Sn3CGe2 (P3m1), (11-20) surface, 4.1 Å film; PBEsol; theoretical smallest direct gap: 0.625 eV
cubic BaHg (Pm-3m, cubic); r²SCAN; resistivity at 300 K: 23.1 μΩ cm
tetragonal FeCo6Pt7 (P4/mmm, tetragonal); MACE-MPA-0 (machine-learned potential); lowest optical phonon at the zone centre (negative if imaginary): 35.66 cm⁻¹
rhombohedral RbClO3 (R3m, rhombohedral); at 0 K, r²SCAN; largest clamped Pockels coefficient r: 1.46 pm/V; largest clamped n³r over the permittivity along the field: 1.03 pm/V; clamped n³r in the best direction: 5.6 pm/V
CdCN2 (P-6m2); r²SCAN+rVV10; volume: 12.8 Å³ per atom [measured: CdCN2 (R-3m): volume 13.10 Å³/atom (diffraction)]
hexagonal MnPtGa; PBE; net moment: 0.00 μB per atom [measured: saturation moment per atom 0.8767 μB (Ni2In type, powder, 4 K, VSM magnetometry)]
orthorhombic VOCl2 (Imm2, orthorhombic), u: 7.3, double counting: following, kelvin: 600; PBEsol+DMFT at 600 K with U = 7.3 eV, paramagnetic; paramagnet's gap by DMFT: 0.7 eV; paramagnet's largest lasting local moment along one axis by DMFT: 1.1 μB; largest instantaneous local moment along one axis by DMFT: 1.66 μB
orthorhombic KNb3O8 (Cmcm, orthorhombic); r²SCAN+rVV10; volume: 14.9 Å³ per atom [measured: volume 14.91 Å³/atom (diffraction)]
Ga2AlPAs2 (C2), +2.25% biaxial strain in the (001) plane, other dimensions held; HSE06@PBE; theoretical smallest direct gap: 1.664 eV
tetragonal Fe2SbSe4Br (I4/m, tetragonal); r²SCAN+rVV10; energy of formation: -0.35 eV per atom
cubic Na2S, under an applied pressure of 3 GPa; PBEsol on HSE06 bands with spin–orbit coupling; electron mobility at 300 K (mean over directions): 108.9 cm²/(V s)
TiVBr2Cl2 (P2/c), transition: Néel; r²SCAN+U+rVV10 fit to orders, Monte Carlo; Néel temperature by the fit to orders: 167 K